Calculated properties

| Compound | Space group | System | Functional | Remark | Calculated bandgap energy [eV] | experimental value |
|---|---|---|---|---|---|---|
| NpY3Tl4S8 | R-3m | - | r²SCAN+rVV10 | - | 1.23 | - |
| AlIn2P2As | Cm | - | hybrid DFT (HSE06) | - | 1.63 | - |
| CdAg2IBr3 | P1 | - | hybrid DFT (HSE06) | - | 2.85 | - |
| SnInAgMg | Cm | - | hybrid DFT (HSE06) | - | 0.00 | - |
| SnAuPd(110) surface | I4mm | 10.0 Å slab | HSE12s | - | 0.00 | - |
| perovskite ScTbO3 | - | single point on the r2SCAN geometry | PBEsol with its own U and V | 4f levels left out | 5.24 | ScTbO3 (Pnma): optical gap 5.61 eV (extrapolated as a direct edge, at an unstated temperature, by spectroscopic ellipsometry, on a film) |
| NbRu4Al3 | Cmmm | +0.8% biaxial strain in the (100) plane | HISS | - | 0.00 | - |
| Al4GaN2As3 | R3m | - | hybrid DFT (HSE06) | - | 0.00 | - |